Simulation summary

| formula | space group | lab value | method | remark | result |
|---|---|---|---|---|---|
| Cs$_3$GeF$_7$ | P4/mbm | - | r2SCAN | - | highest phonon frequency 622 cm-1; highest longitudinal phonon frequency at gamma 620 cm-1; mean phonon frequency 223 cm-1; Debye temperature of the mean phonon frequency 428 K; widest phonon gap 109 cm-1; zero point energy 41.5 meV/atom |
| GaTaO$_4$ | F-43m | - | WC | - | lowest optical phonon at the zone centre (negative if imaginary) -37.44 cm⁻¹ |
| TiNiO$_3$ | R3c | TiNiO3 (R-3): ordered moment 2.25 μB (for Ni) | HSE12s | not the ground state | largest spin moment on one atom 1.765 μB |
| monoclinic Cl6KPu | C2/m | - | r²SCAN+rVV10 | - | volume 29.2 Å³ per atom |